Computed values

Crystal  Symmetry  System  Method  Remark  Result  experiment
monoclinic In3GaN2Sb2  C2/m  -  r2SCAN meta-GGA  -  volume per atom 20.2 A^3/atom  -
hexagonal ZrNiGe  P6_3mc  -  r2SCAN meta-GGA  -  computed band gap 0.00 eV  -
hexagonal ScCo3B2  P6/mmm  -  r2SCAN meta-GGA  -  volume per atom 10.1 A^3/atom  volume = 10.27 Å³/atom (diffraction)
InGaZnO4  P2/m  vacancy of In next to interstitial H, an ordered alloy  HSE06 hybrid DFT  v_In–H_i(+2) can rearrange into a lower defect; the host may rearrange around v_In–H_i(+2)  spin magnetic moment in the +2 charge state 2 Bohr magnetons  -
amorphous Fe90Ta10  -  -  r2SCAN meta-GGA  a learned potential made the glass  mass per unit volume 8.979 g/cc; mean coordination number 12.7; average bond length d_avg 2.633 Å; formation energy 0.138 eV/atom  -
tetragonal CaAg8Al4  I4/mmm  -  r2SCAN meta-GGA  -  first-neighbor distance r(Al–Al) 2.68 Å; distance between the nearest silver and aluminum atoms 2.69 Å; distance between the nearest calcium and silver atoms 3.20 Å  -
monoclinic MnGeS3  P2_1/c  at 300 K  r²SCAN+rVV10  -  lattice thermal conductivity (k_L) 1.9 W m-1 K-1; monoisotopic lattice thermal conductivity 1.9 W m-1 K-1; lattice contribution to the thermal conductivity with 100 nm grains 1.4 W m-1 K-1; thermal diffusivity of the lattice 1.2 mm²/s; C_V per unit volume 1.55 MJ/(m³ K); heat-capacity-weighted anharmonic linewidth (% of frequency) 2.6  -
monoclinic NiTcO2  C2/m  -  r²SCAN+U  -  N(E_F) 0.21 per eV per atom  -
orthorhombic RuP2 (001) covered by 4H SiC (10-10)  -  -  r²SCAN+rVV10 with HSE06 band edges  -  valence-band offset (SiC minus RuP2) -0.91 eV; conduction-band offset (SiC minus RuP2) 1.19 eV  -
CaEu(OH)2Cl2  P3m1  -  r2SCAN meta-GGA  -  m_e* (∥ ab) 0.42 m_0; m_e*[001] 0.44 m_0  -
rhombohedral Tl3BiSe4  R-3m  -  r²SCAN+rVV10  -  mean atoms-in-molecules (AIM) charge on Tl 0.64 e; mean atoms-in-molecules (AIM) charge on Bi 1.13 e; mean atoms-in-molecules (AIM) charge on Se -0.76 e  -
Sr2FePtO6  P21/c  -  r²SCAN+U  -  distance between the nearest platinum and oxygen atoms 1.98 Å; distance between the nearest iron and oxygen atoms 1.99 Å; distance between the nearest strontium and oxygen atoms 2.54 Å  -